RbIn4 (I4/mmm) was studied in DFT (r2SCAN), where its room-temperature resistivity equals 23.1 micro-ohm cm.
copper(II) selenide (F-43m) was studied in DFT-PBEsol, where its room-temperature resistivity equals 19.4 micro-ohm cm.
aluminum (Fm-3m) was studied in DFT (r2SCAN), where its room-temperature resistivity equals 2.1 micro-ohm cm. In the lab, Al (Fm-3m) shows a resistivity of 2.8 μΩ cm (bulk value).
Within DFT (r2SCAN), bcc molybdenum ([001]–[110] shear strain: +1.5%) is found to have a room-temperature resistivity of 5.4 micro-ohm cm. In experiments on unstrained Mo (Im-3m), the resistivity is 5.2 μΩ cm (bulk).
Within DFT-PBEsol, KLaGe4 (P-3m1) is found to have a room-temperature resistivity of 59.1 micro-ohm cm.
rock-salt HfC (Fm-3m) was studied in DFT (r2SCAN), where its room-temperature resistivity equals 13.1 micro-ohm cm. When it is measured, the resistivity is 40 μΩ cm (cubic, 293 K).
Within DFT (r2SCAN), β-cobalt aluminide is found to have a room-temperature resistivity of 3.5 micro-ohm cm. When it is measured, the resistivity is 14 μΩ cm (295 K).
LiNi4Sn5 (P-6m2) was studied in DFT (r2SCAN), where its room-temperature resistivity equals 10.9 micro-ohm cm.
Within DFT (r2SCAN), Ag (Fm-3m) (+0.75% biaxial strain in the (001) plane) (remark: doubtful: the k-mesh, or the interpolation on it, may be too coarse) is found to have a room-temperature resistivity of 1.8 micro-ohm cm. In experiments on unstrained Ag (Fm-3m), the resistivity is 1.59 μΩ cm (DC).
Within DFT (r2SCAN), AlB2-type YB2 (P6/mmm) (+1.5% biaxial strain in the (10-10) plane) is found to have a room-temperature resistivity of 15.8 micro-ohm cm. When unstrained YB2 (P6/mmm) is measured, the resistivity is 39 μΩ cm (298 K).
Within DFT (r2SCAN), yttrium thorium antimonide (YThSb₂) (R-3m) is found to have a room-temperature resistivity of 20.4 micro-ohm cm.
Within DFT (r2SCAN), thorium chromium boride (ThCr₂B₆) (Immm) is found to have a room-temperature resistivity of 16.7 micro-ohm cm.